Al8NP7 (P-4m2), neutral N vacancy, 64-atom cell by WC → calculated widest gap near the Fermi level 1.024 eV, calculated gap between filled and empty levels 0.000 eV
B-type Sc2O3 (C2/m), Cr substituting for Sc (site 3 of 3), 1 in 12 by r2SCAN+rVV10 → calculated widest gap near the Fermi level 2.710 eV, calculated gap between filled and empty levels 2.710 eV [experiment: undoped Sc2O3 (cubic, Ia-3): band gap = 6.0 eV]
Zr2Pt2GaBi (I-42d), Zn substituting for Ga, 1 in 4 by HSE → calculated widest gap near the Fermi level 1.107 eV, calculated gap between filled and empty levels 0.000 eV
Cl11N3P4 (R3), substitutional silicon impurity at the nitrogen site, 1-in-6 replacement by vdW-DF2 (remark: doubtful) → calculated widest gap near the Fermi level 1.068 eV
Ga7N2P2As3 (P1) by HSE → calculated widest gap near the Fermi level 1.157 eV, calculated gap between filled and empty levels 1.157 eV
Ag2Mo3O16Te3 (C2), neutral vacant oxygen site (site 3 of 8), 24-atom supercell by GW (G₀W₀@r2SCAN) (remark: doubtful) → calculated widest gap near the Fermi level 1.930 eV [experiment: undoped Ag2Mo3O16Te3 (C2): band gap = 2.85 eV]
lithium lutetium nickel germanide LiLuNiGe (F-43m), neutral vacant lithium site, 32-atom supercell by HSE → calculated widest gap near the Fermi level 0.516 eV, calculated gap between filled and empty levels 0.000 eV
AlIn3P3Sb (Pm) by HISS → calculated widest gap near the Fermi level 0.836 eV, calculated gap between filled and empty levels 0.836 eV
B-vanadium pentoxide (C2/c), substitutional chlorine impurity at the oxygen site (site 1 of 3), with 3.33% chlorine by HSE → calculated widest gap near the Fermi level 1.510 eV, calculated gap between filled and empty levels 0.956 eV, largest spin moment on one atom 0.567 μB [experiment: undoped V2O5 (orthorhombic, Pmmn): optical gap = 2.2 eV (single crystal, optical absorption edge)]
Ge2N2O (Cmc21), Au substituting for Ge, 1 in 12 by HSE → calculated widest gap near the Fermi level 1.576 eV, calculated gap between filled and empty levels 1.562 eV, net spin moment of the cell 1 μB, largest spin moment on one atom 0.367 μB
Na2FeBr4 (Cmmm), Cl substituting for Br (5-fold site), 25% Cl by PBEsol+SOC (remark: doubtful) → calculated widest gap near the Fermi level 0.785 eV
MgLaNO (Pmc21), neutral O vacancy, 32-atom cell by r²SCAN → calculated widest gap near the Fermi level 0.834 eV, calculated gap between filled and empty levels 0.834 eV
post-perovskite MgGeO3 (Cmcm), Ti substituting for Ge, 1 in 6 by HSE → calculated widest gap near the Fermi level 4.381 eV, calculated gap between filled and empty levels 4.381 eV [experiment: undoped MgGeO3 (Pbca): optical gap = 5.68 eV (polycrystal, 295 K, diffuse reflectance)]
Al3Ga5N7P (Cm) by HLE17 → calculated widest gap near the Fermi level 0.497 eV, calculated gap between filled and empty levels 0.497 eV
GeO8TiZr2 (Cmm2) by HSE → calculated widest gap near the Fermi level 3.847 eV, calculated gap between filled and empty levels 3.847 eV
AgAsS (Pnma) by HSE → calculated widest gap near the Fermi level 0.666 eV, calculated gap between filled and empty levels 0.666 eV